First-principles data

DFT-LDA run on In2Ga2Sb3As [Pm], superlattice period 2 + 2 finished: atomic volume = 29.3 A^3/atom
DFT (PBEsol) run on CaMgSi2O6 (calcium magnesium metasilicate) [R-3] (remark: doubtful) finished: hole conductivity effective mass (directional harmonic mean) = 4.573 mₑ
DFT (PBE) run on AlBNP [P3m1], -0.5% strain applied along the [11-20] axis finished: hole conductivity effective mass (directional harmonic mean) = 0.395 mₑ, energy relative to the unstrained structure = 0.327 meV/atom, uniaxial normal stress (compression negative) = -1.705 GPa
PBE0@PBE run on wurtzite GaAs [P63mc], (10-10) surface, 3.5 Å film finished: theoretical Eg = 3.14 eV; vs experiment: bulk GaAs (F-43m): band gap = 1.35 eV (direct)
r2SCAN+rVV10, for the best-conducting or the mean polarisation run on NaAuZn [Pnma] finished: first plasmon energy Ep (best-conducting or mean polarisation) = 8.75 eV
r2SCAN, for the best-conducting or the mean polarisation run on LuSi2 (lutetium disilicide) [Cmcm] (remark: above a zero of ε1 at 1.83 eV that is too damped to count) finished: first plasmon energy Ep (best-conducting or mean polarisation) = 16.79 eV
r2SCAN meta-GGA run on Zr3Ge [Cmcm] finished: E_form = -0.55 eV/atom
r2SCAN meta-GGA run on LiTiVO5 [Aem2] finished: E_form = -2.78 eV/atom
VASP (PBEsol) run on CuInSe2:Cd (N_Cd = 10^18.5 cm⁻³, T_growth = 500 °C, anion share = 1, Cu share = 1) finished: log₁₀ of the hole density in cm⁻³ = 20.80, log10 of the compensating charge concentration in cm⁻³ = 19.13, chemical-potential supersaturation = -0.464 eV
r2SCAN meta-GGA run on Ni3Ga7 [Im-3m] finished: theoretical Eg = 0.00 eV
r2SCAN, of the electrons alone, at long wavelengths run on CaB2O4 [C2/c] finished: RI = 1.653, birefringence = 0.137
r2SCAN meta-GGA run on marcasite-type OsP2 [Pnnm] finished: volumetric mass density = 9.44 g/cc, energy above the lowest-energy combination of other phases = -129 meV/atom, E_coh = 5.57 eV/atom; vs experiment: density = 9.47 g/cm³ (orthorhombic)
r2SCAN+rVV10 run on Li2TcBr6 [P-31m] finished: maximum on-site magnetic moment = 2.10 μB, saturation magnetisation μ_0M_s = 0.00 T, FM stabilisation energy against the most favourable competing order = -25 meV per magnetic atom
r2SCAN meta-GGA run on Mg3Pd2AuH3 [P-4m2] finished: E_form = -0.41 eV/atom
DFT (PBE) run on Cs3NaTe [Cmc21] finished: E_form = -0.54 eV/atom
r2SCAN+rVV10 run on KCuRu2O6 [C2/m] finished: volumetric mass density = 4.62 g/cc, E_coh = 4.73 eV/atom, total density of states (TDOS) at EF = 0.37 per eV per atom
vdW-DF-cx run on Sc2InN3(110) surface [I4/mmm], 4.5 Å thick film (remark: doubtful: it includes the strain energy of another functional's geometry) finished: surface energy per unit area = 1.24 J/m2
PET-OMAD-S (machine-learned potential) run on wurtzite zinc sulfide [P63mc], at 2.5 GPa finished: modulus of rigidity (Hill average) = 34.66 GPa, modulus of elasticity (Hill average) = 91.85 GPa, elastic modulus C11 = 137.8 GPa, elastic modulus C12 = 70.13 GPa, elastic modulus C13 = 53.23 GPa, elastic modulus C33 = 159.1 GPa; vs experiment: ZnS (P63mc) at ambient pressure: shear modulus = 33.3 GPa (single crystal), Young's modulus = 87.3 GPa (single crystal), C12 = 59 GPa (single crystal, ultrasonic), C13 = 50.9 GPa, C33 = 138 GPa (single crystal, ultrasonic); ZnS (wurtzite (2H), P63mc) at ambient pressure: C11 = 124 GPa (single crystal, 298 K)
MS2 run on GeScSbSe2Te2 [F222] finished: D(E) averaged from about 0.4 eV below to about 0.4 eV above EF = 0.218 states/eV per atom
r2SCAN meta-GGA run on FeOs [Pm-3m] finished: volumetric mass density = 15.78 g/cc, E_coh = 6.26 eV/atom, total density of states (TDOS) at EF = 0.757 per eV per atom
DFT (PBE) run on rocksalt barium sulfide [Fm-3m] finished: Poisson's ratio (Hill) = 0.256, isotropic aggregate VP = 4.191 km s⁻¹, polycrystalline transverse sound velocity = 2.400 km s⁻¹, θD from elastic constants = 247.1 K
HSE06 hybrid DFT run on CsNaTiO3 [Cmcm] finished: theoretical lowest direct bandgap = 5.23 eV
DFT (PBEsol) run on KLaTe2 [R-3m] finished: lowest optical-branch frequency at the BZ center (negative for an imaginary mode) = 87.89 cm^-1, average κL at 300 K = 2.285 W/m-K, lattice thermal conductivity κ⊥ (normal to c) at 300 K = 2.749 W/m-K, lattice thermal conductivity parallel to c (300 K) = 1.356 W/m-K, directionally averaged lattice thermal conductivity at 300 K without isotope scattering = 2.319 W/m-K
r2SCAN meta-GGA run on NaCa2Al3Si3 [P-62m] finished: modulus of elasticity in shear = 36 GPa, Young's modulus = 88 GPa
r2SCAN+rVV10 run on Ca5Pb2S2I10 [P3m1] finished: volumetric mass density = 4.65 g/cc, energy above the lowest-energy combination of other phases = 35 meV/atom, E_coh = 3.59 eV/atom
r2SCAN+U run on bartelkeite (PbFeGe3O7(OH)2·H2O) finished: maximum on-site magnetic moment = 3.45 μB, saturation magnetisation μ_0M_s = 0.00 T, FM stabilisation energy against the most favourable competing order = -2 meV per magnetic atom
B3LYP run on ScGaN2 [P3m1], (0001) plane strained biaxially by +2% finished: theoretical Eg = 3.38 eV
DFT (PBEsol) run on In2GaP2As [I-4m2] finished: θD from elastic constants = 300.9 K
r2SCAN meta-GGA run on RbKFe2O4 [F-43m] finished: magnetic moment = 0.00 μ_B/atom
r2SCAN+rVV10 run on Cs2NaRhI6 [Fm-3m] finished: E_form = -1.11 eV/atom
r2SCAN+rVV10 run on Y2O2(SeO3) [Cmc21] finished: magnetic moment = 0.00 μ_B/atom
DFT (PBEsol) run on Zr2AlN [P63/mmc] finished: atomic volume = 16.1 A^3/atom